* anatase TiO2 (space group I41/amd), +3% biaxial strain in the (110) plane: DFT-PBEsol lowest optical phonon at the zone centre (negative if imaginary) 122.6 cm⁻¹, mean lattice thermal conductivity at 300 K 7.352 W/(m K), lattice thermal conductivity across the c axis at 300 K 8.818 W/(m K), lattice thermal conductivity along the c axis at 300 K 4.419 W/(m K), mean lattice thermal conductivity at 300 K with a single isotope of each element 7.368 W/(m K) [measured: TiO2 (I41/amd): thermal conductivity 13.9 W/(m K) (film, 345 nm, in the basal plane, 295 K, beam-offset time-domain thermoreflectance), thermal conductivity 4.3 W/(m K) (film, 345 nm, along c, 295 K, time-domain thermoreflectance); TiO2 (anatase, I41/amd): thermal conductivity 5.7 W/(m K) (300 nm polycrystalline sputtered film, through-thickness, electrical conductivity below 3 S/m, pulsed light heating thermoreflectance)]
* Ta4B2N3 (space group P-6m2, #187): DFT-PBE net magnetic moment 0.00 μB per atom